First-principles data

crystal, space group, system, expt., theory, remark, result
V6CoAs, "Pm-3, No. 200", -, -, DFT (r2SCAN), -, K_0 204 GPa
V9TiRe2, "Cmmm, No. 65", -, -, DFT-PBEsol, -, electronic density of states near the Fermi level (within about 0.4 eV) 1.250 states/eV per atom; G_Hill 60.37 GPa; Hill-averaged Young's modulus 166.0 GPa; maximum zone-centre phonon frequency ω_max of the modelled cell 299.2 cm-1; mixing energy relative to V3Re and V3Ti in the P4/mmm structure -2.781 meV atom⁻¹; ν_H 0.375
Mn2ZnGe, "P4/mmm, No. 123", -, -, DFT (r2SCAN), -, absorption cross section per unit volume of a small sphere in water from 400 to 700 nm 13 μm²/μm³; absorption cross section per unit volume of a small sphere in water from 700 to 1350 nm 4.9 μm²/μm³
PtZrIrS5, "Pm, No. 6", -, -, r2SCAN+rVV10, -, magnetic moment 0.00 μB/atom
BaNiGe2, "R-3m, No. 166", -, -, DFT (r2SCAN), -, formation enthalpy -0.52 eV per atom
tin ditelluride, "Ibam, No. 72", -, -, r2SCAN+rVV10, -, NN Sn–Te separation 2.78 Å
K2ReBr4F2, "C2/m, No. 12", -, -, r2SCAN+rVV10, -, theoretical minimum direct band gap 1.60 eV; theoretical band-gap energy (incl. SOC) 1.44 eV
Y3MgIr2, "P4/mmm, No. 123", -, -, DFT (r2SCAN), -, shear modulus 28.4 GPa; Young modulus 75.5 GPa; Poisson's ratio 0.33; theoretical density 8.30 g cm⁻³; bulk modulus under hydrostatic loading 68.9 GPa; Ranganathan–Ostoja-Starzewski anisotropy index 2.0
Y2ZnAl3, "Fmmm, No. 69", -, -, DFT (r2SCAN), -, ε_2 at 3 eV excluding the intraband (Drude) term 16; ε_2 at 5 eV excluding the intraband (Drude) term 7.4
argyrodite-type Ag7AsS6, -, -, -, DFT (r2SCAN), -, theoretical E_g 0.83 eV
Zr2PdN, Cmcm, -, -, DFT (r2SCAN), -, absorption cross section per unit volume of a small sphere in water from 400 to 700 nm 17 μm²/μm³; absorption cross section per unit volume of a small sphere in water from 700 to 1350 nm 5.4 μm²/μm³
BaCaAg, P21/c, "(010) surface, ending in Ag over Ba", -, DFT (r2SCAN), -, displacement of surface silver atoms away from the middle of the slab -0.55 Å
CuPdCl4, "P-1, No. 2", -, -, r2SCAN+rVV10, -, valence-band separation E_v1 − E_v2 within the VBM spin channel 0.00 eV
NiPt4Ga, Cmmm, -, -, DFT (r2SCAN), "metallic, and in good metals electrons carry most of the heat", B/G ratio 3.12; P-wave velocity V_P 4.39 km/s; S-wave velocity V_S 2.08 km/s; average acoustic velocity 2.34 km/s; θ_Debye 287 K; amorphous limit of the lattice thermal conductivity 0.81 W m⁻¹ K⁻¹
La6Ir2TeSe3, "C2/m, No. 12", -, -, r2SCAN+rVV10, -, mean atomic volume 29.0 Å3/atom
C11H14BrKN4O2Pt, "C2/m, No. 12", -, -, r2SCAN+rVV10 shifted to the HSE06 gap, -, photon energy hν at the 1 per micron onset of direct absorption 4.06 eV; theoretical onset energy in excess of the band gap E_g 0.18 eV; photon energy hν at the 10 per micron onset of direct absorption 4.14 eV; direct contribution to the absorption coefficient at 589 nm 0.00 per μm; limiting efficiency of a 0.5-micrometre-thick solar cell based on the direct absorption spectrum 0.0 %
beryllium oxide, "F-43m, No. 216", -, "BeO (P63mc): formation enthalpy = -609.4 kJ/mol (298 K, Kubaschewski thermochemical tables)", DFT (r2SCAN), -, formation enthalpy -2.97 eV per atom
Mg2CoI6, "P-31m, No. 162", -, -, r2SCAN+U+rVV10 shifted to the HSE06 gap, -, static refractive index n(0) 2.11; optical dielectric constant 4.45; RI at 589 nm 2.19; zero-frequency electronic birefringence Δn(0) 0.043; optical anisotropy Δn (589 nm) 0.048; V-number 17
NaY(PO4)F, "C2/m, No. 12", "O_{i}, in the growth environment that most promotes this defect", -, r2SCAN with HSE06 band edges, further charges may be stable, charge-state +2 formation energy (E_F at the VB maximum) 1.33 eV; charge-state +1 formation energy (E_F at the VB maximum) 1.92 eV; charge-state 0 formation energy (E_F at the VB maximum) 3.12 eV; charge-state -1 formation energy (E_F at the VB maximum) 6.80 eV
Nb2CAs MAX phase, P63/mmc, -, -, r2SCAN+D3, -, shear modulus (isotropic average) 135 GPa; isotropic Young's modulus 336 GPa; isotropic Poisson's ratio 0.249; C11 360 GPa; C12 123 GPa; C13 167 GPa
KNi3AlSi3O10(OH)2, "P1, No. 1", -, -, r2SCAN+U, -, CBM effective mass 0.52 m0
Sr3Ge2B6O16, "P-1, No. 2", -, -, DFT (r2SCAN), -, NN B–O separation 1.34 Å; NN Ge–O separation 1.74 Å; NN Sr–O separation 2.52 Å
Fm-3m Au(100) on P-6m2 InSe(0001), -, -, -, r2SCAN+rVV10, -, minimum atom–atom distance between film and substrate 2.77 Å; interface dipole Δ 0.61 eV
Sr4RuO6, "R-3c, No. 167", -, -, DFT (r2SCAN), -, formation enthalpy -2.58 eV per atom
MgCa3O4, "Pmmm, No. 47", -, -, hybrid DFT (HSE06), -, theoretical E_g 5.62 eV
ZrRh6Ga5, Cmmm, -, -, DFT (r2SCAN), -, ε′(633 nm) 7.9; absorptive part ε_2 of the complex permittivity for 633 nm light 17
cubic diamond (carbon), -, N_{i}, -, DD-RSH-CAM, -, 0–0 transition energy for hole capture starting from charge state -1 4.22 eV; Franck-Condon shift d_FC for capture of a hole by a center of charge -1 0.07 eV; luminescence band maximum for radiative capture of a hole by the defect with charge -1 4.15 eV; emission FWHM at room temperature for hole capture in charge state -1 0.14 eV
FeCoSi, "Pnma, No. 62", dilute B_{Si}, -, DFT (r2SCAN), -, volume change ΔV -5.5 Å³ per solute atom
CaAuIn5, "P4/mmm, No. 123", -, -, DFT (r2SCAN), -, elastic stiffness C11 87.0 GPa; elastic stiffness C12 28.6 GPa; elastic stiffness C13 41.4 GPa; elastic stiffness C33 77.7 GPa; elastic stiffness C44 8.7 GPa; elastic stiffness C66 18.7 GPa
Au4Li3, Immm, -, -, optB88-vdW, doubtful: it includes the strain energy of another functional's geometry, formation enthalpy -0.49 eV per atom
La2Ni3IrSn4, P-4m2, -, -, DFT (r2SCAN), -, Ir 5d orbital occupancy per atom 8.1; mean energy of the filled iridium 5d states measured from the Fermi level -2.64 eV; Sn 5s orbital occupancy per atom 1.4; mean energy of the filled tin 5s states measured from the Fermi level -7.83 eV; Sn 5p orbital occupancy per atom 2.8; mean energy of the filled tin 5p states measured from the Fermi level -3.06 eV
β-lithium phosphate, "Pmn21, No. 31", "C_{O}, crystallographic site 4b, atomic coordinates (0.21, 0.69, 0.4)", -, r2SCAN with HSE06 band edges, -, emission FWHM at room temperature for hole capture in charge state -1 0.84 eV